DFT results

| compound | symmetry | case | theory | remark | result | expt. |
|---|---|---|---|---|---|---|
| ML MoSSe (S side down) on a RuO2(110) electrode | - | - | r2SCAN+rVV10 | - | unrelaxed W_sep 0.414 J/m²; vertical distance between the monolayer and the surface 2.345 Å; contact work function 5.458 eV; vacuum level (VL) shift due to the added sheet -0.758 eV | - |
| tetragonal hafnium germanate (HfGeO4) | I-4m2, No. 119 | - | SevenNet-0+D3(BJ) (machine-learned potential) | - | atomic volume 12.5 Å^3/atom | HfGeO4 (I41/a): volume = 10.34 Å³/atom (diffraction) |
| tetragonal MnPd(110) covered by rhombohedral Bi(0001) | - | - | r2SCAN+rVV10 | - | work of interfacial separation 1.37 J/m²; shortest nearest-neighbor distance across the interface 2.91 Å; work function difference (Bi minus MnPd) -0.13 eV | - |
| tetragonal SnMg2SiP4 | I-4, No. 82 | missing Si atom | HSE06 | - | ε(+1/+2) − Ev 0.55 eV; Ec − ε(+1/+2) 1.79 eV; ε(0/+1) − Ev 0.68 eV; Ec − ε(0/+1) 1.66 eV; ε(-2/0) − Ev 1.95 eV; Ec − ε(-2/0) 0.39 eV | - |
| monoclinic LaSbS2Br2 | P2_1/c, No. 14 | - | GGA-PBEsol | - | ΔHf -1.34 eV/atom | - |
| monoclinic Zn3PtSc | P2_1/m, No. 11 | - | r²SCAN | - | D(EF) 0.23 per eV per atom | - |
| ScNi6Ge6 | P6/mmm | - | r²SCAN | - | wavelength of the dip in reflectivity 390 nm; dip reflectivity R_dip 42 % | - |
| CuAgSn | F-43m | - | r²SCAN | - | second-order elastic constant C11 117 GPa; second-order elastic constant C12 73.3 GPa; second-order elastic constant C44 25.1 GPa | - |
| NaHgSb | P4/nmm | - | PET-OMat-S (machine-learned potential) | - | lowest optical phonon frequency at Γ (imaginary shown as negative) 37.84 1/cm | - |
| orthorhombic NbTiB2 | Amm2, No. 38 | - | G₀W₀@r2SCAN | - | Fermi-level band narrowing in r2SCAN-based single-shot GW -2 %; occupied quasiparticle bandwidth from one-shot GW on r2SCAN 11.75 eV; quasiparticle renormalization factor Z at EF from G₀W₀ on top of r²SCAN 0.707 | - |
| tetragonal MoHf2 | I4/mmm, No. 139 | - | r²SCAN | - | wavelength of the dip in reflectivity 550 nm; dip reflectivity R_dip 43 % | - |
| SnAt2 | - | 2D slab | HSE06 | - | theoretical energy gap 2.14 eV | - |
| tetragonal Cu3PdSr2Sb4 | P-4m2, No. 115 | - | r²SCAN | - | ωp 4.20 eV; root-mean-square Fermi velocity 6.38 ×10⁵ m/s; ρ·λ 19.5 ×10⁻¹⁶ Ω m²; ωp,min 3.09 eV; maximum Drude plasma frequency 4.66 eV; electrical resistivity times electron mean free path (ρ·λ) for transport along the best axis 16.1 ×10⁻¹⁶ Ω m² | - |
| monoclinic Ba3P2Se8 | P2_1/c, No. 14 | N atom occupying a Se lattice site, Wyckoff 4e, x = 0.12, y = 0.55, z = 0.15 | r2SCAN+rVV10 with HSE06 band edges | further charges may be stable | number of unpaired spins in charge state 0 1; number of unpaired spins in charge state -1 0.00 | - |
| tetragonal RhY5Te4 | I4/mmm, No. 139 | - | r2SCAN+rVV10 | - | imaginary part of the interband dielectric function at 0.5 eV 22; imaginary part of the interband dielectric function at 0.75 eV 16; imaginary part of the interband dielectric function at 1 eV 12; imaginary part of the interband dielectric function at 1.25 eV 5.9; imaginary part of the interband dielectric function at 1.5 eV 4.6; imaginary part of the interband dielectric function at 2 eV 4.4 | - |
| monoclinic C6H16MgO8 | P2_1/c, No. 14 | - | r2SCAN+rVV10 | - | atomic volume 8.4 Å^3/atom | volume = 8.87 Å³/atom (293 K, diffraction) |